First-principles data

With r²SCAN, we obtain for hexagonal Mg2Al3B10 (#191) an energy above the ground-state hull of 0.0 meV atom⁻¹, a crystal binding energy relative to isolated atoms of 5.23 eV/atom, a N(E_F) of 0.09 per eV per atom, a bare linear specific-heat coefficient γ_b of 3.0 mJ/(mol K²) and a mass per unit volume of 2.99 g/cm^3.
In the lab, YPO4 (I41/amd) shows a heat capacity of 99.24 J/(mol K) (298.15 K, experimental value quoted from Gavrichev et al. 2010). Calculations on hexagonal YPO4 with r²SCAN yield a C_V at 50 K of 15.0 J/(mol K), a C_V at 100 K of 43.8 J/(mol K), a C_V at 200 K of 79.2 J/(mol K), a C_V at 298 K of 99.6 J/(mol K), a C_V at 600 K of 129.6 J/(mol K) and a C_V at 1000 K of 141.6 J/(mol K).
With r²SCAN, we obtain for hexagonal TiPtSi (#186) a minimum optical phonon frequency ω_min at the Γ point (imaginary modes negative) of 92.59 1/cm, an average linear thermal expansion coefficient at 300 K of 7.405 10⁻⁶/K, a Grüneisen γ(300 K) of 1.534, a constant-pressure heat capacity (Cp) at 300 K of 68.46 J/(mol K) and an entropy at 298.15 K of 85.92 J/(mol K).
Calculations on rhombohedral NaLaSe2 (#166) with r2SCAN+rVV10 yield a phonon contribution to the entropy (T = 50 K) of 20.4 J/(mol K), a phonon contribution to the entropy (T = 100 K) of 62.0 J/(mol K), a phonon contribution to the entropy (T = 200 K) of 122.0 J/(mol K), a phonon contribution to the entropy (T = 298 K) of 160.0 J/(mol K), a phonon contribution to the entropy (T = 600 K) of 228.4 J/(mol K) and a phonon contribution to the entropy (T = 1000 K) of 279.2 J/(mol K).
With PBEsol+DMFT, we obtain for the (100) surface of ZrTiSn (I4/mmm) (7.9 Å film) a γ of 19.368 mJ/(mol K²).
With r2SCAN+rVV10, we obtain for a-(SiO2)0.718(La2O3)0.231(Al2O3)0.051 (remark: a learned potential made the glass) a vibrational entropy (300 K) of 2.16 k_B per atom and an energy of zero-point motion of 85.6 meV atom⁻¹.
With r²SCAN, we obtain for Sr2PtCuGa4 (Amm2) an energy above the ground-state hull of 43 meV atom⁻¹, a crystal binding energy relative to isolated atoms of 3.67 eV/atom, a N(E_F) of 0.42 per eV per atom, a bare linear specific-heat coefficient γ_b of 7.84 mJ/(mol K²), a mass per unit volume of 6.96 g/cm^3 and a ΔE_f with SOC of -0.594 eV/atom.
Calculations on tetragonal Sc2Ni2Sn (#127) with r²SCAN yield an energy above the ground-state hull of 12 meV atom⁻¹, a crystal binding energy relative to isolated atoms of 4.72 eV/atom, a N(E_F) of 0.70 per eV per atom, a bare linear specific-heat coefficient γ_b of 8.25 mJ/(mol K²), a mass per unit volume of 6.44 g/cm^3 and a ΔE_f with SOC of -0.594 eV/atom.
Calculations on tetragonal RbFeCoAs2 (#119) with r²SCAN yield an energy above the ground-state hull of 27 meV atom⁻¹, a crystal binding energy relative to isolated atoms of 3.54 eV/atom, a N(E_F) of 0.18 per eV per atom, a bare linear specific-heat coefficient γ_b of 2.10 mJ/(mol K²) and a mass per unit volume of 5.27 g/cm^3.
Calculations on triclinic Ag3Au4Sn2 (#2) with r²SCAN yield an energy above the ground-state hull of 63 meV atom⁻¹, a crystal binding energy relative to isolated atoms of 3.24 eV/atom, a N(E_F) of 0.23 per eV per atom, a bare linear specific-heat coefficient γ_b of 4.77 mJ/(mol K²), a mass per unit volume of 13.21 g/cm^3 and a ΔE_f with SOC of -0.026 eV/atom.
Calculations on Ni8Zr5Ti3 (I4/mmm) with PBEsol+DMFT yield a γ of 61.02 mJ/(mol K²).
With r2SCAN+rVV10, we obtain for monoclinic Th4Sb2AsP (#10) an energy above the ground-state hull of 0.0 meV atom⁻¹, a crystal binding energy relative to isolated atoms of 6.09 eV/atom, a N(E_F) of 0.41 per eV per atom, a bare linear specific-heat coefficient γ_b of 7.68 mJ/(mol K²), a mass per unit volume of 9.18 g/cm^3 and a ΔE_f with SOC of -1.387 eV/atom.
Calculations on Sc3Fe7B2 (R-3m) with r²SCAN yield an energy above the ground-state hull of 49 meV atom⁻¹, a crystal binding energy relative to isolated atoms of 5.02 eV/atom, a N(E_F) of 0.37 per eV per atom, a bare linear specific-heat coefficient γ_b of 10.4 mJ/(mol K²) and a mass per unit volume of 5.96 g/cm^3.
Calculations on Ni4Cu (I4/m) with r²SCAN yield an energy above the ground-state hull of 35 meV atom⁻¹, a crystal binding energy relative to isolated atoms of 4.47 eV/atom, a N(E_F) of 0.94 per eV per atom, a bare linear specific-heat coefficient γ_b of 11.10 mJ/(mol K²) and a mass per unit volume of 9.28 g/cm^3.
With r²SCAN, we obtain for double perovskite Sr2YRuO6 a 300 K volume of 13.83 Å³ per atom, a mass density at 300 K of 5.54 g/cm^3, a B_static of 150 GPa, a bulk modulus K at T = 0 K of 147 GPa, a bulk modulus K at T = 300 K of 144 GPa and a heat capacity C_p at 300 K of 206 J/(mol K).
Calculations on tetragonal SrPdSn3 (#107) with r²SCAN yield a C_V at 50 K of 65.0 J/(mol K), a C_V at 100 K of 102.0 J/(mol K), a C_V at 200 K of 118.0 J/(mol K), a C_V at 298 K of 121.5 J/(mol K), a C_V at 600 K of 124.0 J/(mol K) and a C_V at 1000 K of 124.5 J/(mol K).